{"formula": "trigonal Sr3Nb6Si4O26", "sg": "P31m", "case": "temperature: 300", "xc": "self-consistent phonons (a learned potential corrected by r2SCAN, on DFT's structure as the potential relaxed it when warm)", "lowest static phonon frequency in the supercell at 300 K (SCPH, r2SCAN-corrected potential) [cm⁻¹]": 41, "static ω of the softest cell-doubling phonon (T = 300 K, SCPH, r²SCAN-corrected ML potential) [cm⁻¹]": 41, "static frequency of the lowest Γ-point optical phonon at 300 K from SCPH with an r2SCAN-corrected potential [cm⁻¹]": 53, "SCPH static frequency of the lowest Γ-point optical mode (if polar) at 300 K with an r2SCAN-corrected MLIP [cm⁻¹]": 53, "degree of anharmonicity at 300 K with zero-point vibrations included (SCPH, ML potential corrected to r2SCAN)": 0.24, "volume at 300 K from SCPH with an r2SCAN-corrected machine-learned potential [Å^3/atom]": 13.72}
{"formula": "tetragonal MgIn2", "sg": "I4/mmm", "case": "temperature: 300", "xc": "self-consistent phonons (a learned potential corrected by r2SCAN, on DFT's structure as the potential relaxed it when warm)", "lowest static phonon frequency in the supercell at 300 K (SCPH, r2SCAN-corrected potential) [cm⁻¹]": -20, "static ω of the softest cell-doubling phonon (T = 300 K, SCPH, r²SCAN-corrected ML potential) [cm⁻¹]": -20, "static frequency of the lowest Γ-point optical phonon at 300 K from SCPH with an r2SCAN-corrected potential [cm⁻¹]": 27, "degree of anharmonicity at 300 K with zero-point vibrations included (SCPH, ML potential corrected to r2SCAN)": 0.50, "σ^A (300 K, SCPH, r2SCAN-corrected MLIP, no zero-point motion)": 0.50}
{"formula": "triclinic NaPdPCl6", "sg": "P1", "case": "temperature: 300", "xc": "self-consistent phonons (a learned potential corrected by r2SCAN+rVV10, on DFT's structure as the potential relaxed it when warm)", "lowest static phonon frequency in the supercell at 300 K (SCPH, r2SCAN-corrected potential) [cm⁻¹]": 11, "static ω of the softest cell-doubling phonon (T = 300 K, SCPH, r²SCAN-corrected ML potential) [cm⁻¹]": 11, "static frequency of the lowest Γ-point optical phonon at 300 K from SCPH with an r2SCAN-corrected potential [cm⁻¹]": 46, "SCPH static frequency of the lowest Γ-point optical mode (if polar) at 300 K with an r2SCAN-corrected MLIP [cm⁻¹]": 46, "degree of anharmonicity at 300 K with zero-point vibrations included (SCPH, ML potential corrected to r2SCAN)": 0.26, "volume at 300 K from SCPH with an r2SCAN-corrected machine-learned potential [Å^3/atom]": 26.51}
{"formula": "cubic Cs2AcIO6", "sg": "Fm-3m", "case": "temperature: 300", "xc": "self-consistent phonons (a learned potential corrected by r2SCAN, on DFT's structure as the potential relaxed it when warm)", "lowest static phonon frequency in the supercell at 300 K (SCPH, r2SCAN-corrected potential) [cm⁻¹]": 46, "static ω of the softest cell-doubling phonon (T = 300 K, SCPH, r²SCAN-corrected ML potential) [cm⁻¹]": 68, "static frequency of the lowest Γ-point optical phonon at 300 K from SCPH with an r2SCAN-corrected potential [cm⁻¹]": 97, "σ^A (300 K, SCPH, r²SCAN-corrected ML potential)": 0.20, "volume at 300 K from SCPH with an r2SCAN-corrected machine-learned potential [Å^3/atom]": 17.42, "SCPH lattice vibrational free energy at 300 K (r2SCAN-corrected machine-learned force field) [meV per atom]": 14.4}
{"formula": "Ba3TaCuAs4", "sg": "Pnma", "case": "temperature: 300", "xc": "self-consistent phonons (a learned potential corrected by r2SCAN, on DFT's structure as the potential relaxed it when warm)", "lowest static phonon frequency in the supercell at 300 K (SCPH, r2SCAN-corrected potential) [cm⁻¹]": -3, "static ω of the softest cell-doubling phonon (T = 300 K, SCPH, r²SCAN-corrected ML potential) [cm⁻¹]": -3, "static frequency of the lowest Γ-point optical phonon at 300 K from SCPH with an r2SCAN-corrected potential [cm⁻¹]": 2, "SCPH static frequency of the lowest Γ-point optical mode (if polar) at 300 K with an r2SCAN-corrected MLIP [cm⁻¹]": 2, "σ^A (300 K, SCPH, r²SCAN-corrected ML potential)": 0.23, "volume at 300 K from SCPH with an r2SCAN-corrected machine-learned potential [Å^3/atom]": 31.51}
{"formula": "CuInSi2As4", "sg": "I-4", "case": "temperature: 300", "xc": "self-consistent phonons (a learned potential corrected by r2SCAN, on DFT's structure as the potential relaxed it when warm)", "lowest static phonon frequency in the supercell at 300 K (SCPH, r2SCAN-corrected potential) [cm⁻¹]": 43, "static ω of the softest cell-doubling phonon (T = 300 K, SCPH, r²SCAN-corrected ML potential) [cm⁻¹]": 56, "static frequency of the lowest Γ-point optical phonon at 300 K from SCPH with an r2SCAN-corrected potential [cm⁻¹]": 69, "SCPH static frequency of the lowest Γ-point optical mode (if polar) at 300 K with an r2SCAN-corrected MLIP [cm⁻¹]": 69, "σ^A (300 K, SCPH, r²SCAN-corrected ML potential)": 0.20, "volume at 300 K from SCPH with an r2SCAN-corrected machine-learned potential [Å^3/atom]": 22.42}
{"formula": "cubic Na3AlF6", "sg": "Fm-3m", "case": "temperature: 300", "xc": "self-consistent phonons (a learned potential corrected by r2SCAN+rVV10, on DFT's structure as the potential relaxed it when warm)", "lowest static phonon frequency in the supercell at 300 K (SCPH, r2SCAN-corrected potential) [cm⁻¹]": -71, "static ω of the softest cell-doubling phonon (T = 300 K, SCPH, r²SCAN-corrected ML potential) [cm⁻¹]": -71, "static frequency of the lowest Γ-point optical phonon at 300 K from SCPH with an r2SCAN-corrected potential [cm⁻¹]": -66, "degree of anharmonicity at 300 K with zero-point vibrations included (SCPH, ML potential corrected to r2SCAN)": 0.61, "volume at 300 K from SCPH with an r2SCAN-corrected machine-learned potential [Å^3/atom]": 12.09, "σ^A (300 K, SCPH, r2SCAN-corrected MLIP, no zero-point motion)": 0.65, "expt.": "Na3AlF6 (P21/c): volume = 11.79 Å³/atom (295 K, diffraction)"}
{"formula": "cubic Cu3VSe4", "sg": "P-43m", "case": "temperature: 300", "xc": "self-consistent phonons (a learned potential corrected by r2SCAN, on DFT's structure as the potential relaxed it when warm)", "lowest static phonon frequency in the supercell at 300 K (SCPH, r2SCAN-corrected potential) [cm⁻¹]": 40, "static ω of the softest cell-doubling phonon (T = 300 K, SCPH, r²SCAN-corrected ML potential) [cm⁻¹]": 40, "static frequency of the lowest Γ-point optical phonon at 300 K from SCPH with an r2SCAN-corrected potential [cm⁻¹]": 73, "σ^A (300 K, SCPH, r²SCAN-corrected ML potential)": 0.23, "volume at 300 K from SCPH with an r2SCAN-corrected machine-learned potential [Å^3/atom]": 22.01, "SCPH lattice vibrational free energy at 300 K (r2SCAN-corrected machine-learned force field) [meV per atom]": -22.4}
{"formula": "BeZn2P2", "sg": "I-42d", "case": "temperature: 300", "xc": "self-consistent phonons (a learned potential corrected by r2SCAN, on DFT's structure as the potential relaxed it when warm)", "lowest static phonon frequency in the supercell at 300 K (SCPH, r2SCAN-corrected potential) [cm⁻¹]": 47, "static ω of the softest cell-doubling phonon (T = 300 K, SCPH, r²SCAN-corrected ML potential) [cm⁻¹]": 50, "static frequency of the lowest Γ-point optical phonon at 300 K from SCPH with an r2SCAN-corrected potential [cm⁻¹]": 73, "SCPH static frequency of the lowest Γ-point optical mode (if polar) at 300 K with an r2SCAN-corrected MLIP [cm⁻¹]": 73, "σ^A (300 K, SCPH, r²SCAN-corrected ML potential)": 0.32, "volume at 300 K from SCPH with an r2SCAN-corrected machine-learned potential [Å^3/atom]": 16.75}
{"formula": "monoclinic YCu2ScTe4", "sg": "P2/m", "case": "temperature: 300", "xc": "self-consistent phonons (a learned potential corrected by r2SCAN, on DFT's structure as the potential relaxed it when warm)", "lowest static phonon frequency in the supercell at 300 K (SCPH, r2SCAN-corrected potential) [cm⁻¹]": 24, "static ω of the softest cell-doubling phonon (T = 300 K, SCPH, r²SCAN-corrected ML potential) [cm⁻¹]": 24, "static frequency of the lowest Γ-point optical phonon at 300 K from SCPH with an r2SCAN-corrected potential [cm⁻¹]": 53, "σ^A (300 K, SCPH, r²SCAN-corrected ML potential)": 0.29, "volume at 300 K from SCPH with an r2SCAN-corrected machine-learned potential [Å^3/atom]": 28.33, "SCPH lattice vibrational free energy at 300 K (r2SCAN-corrected machine-learned force field) [meV per atom]": -48.2}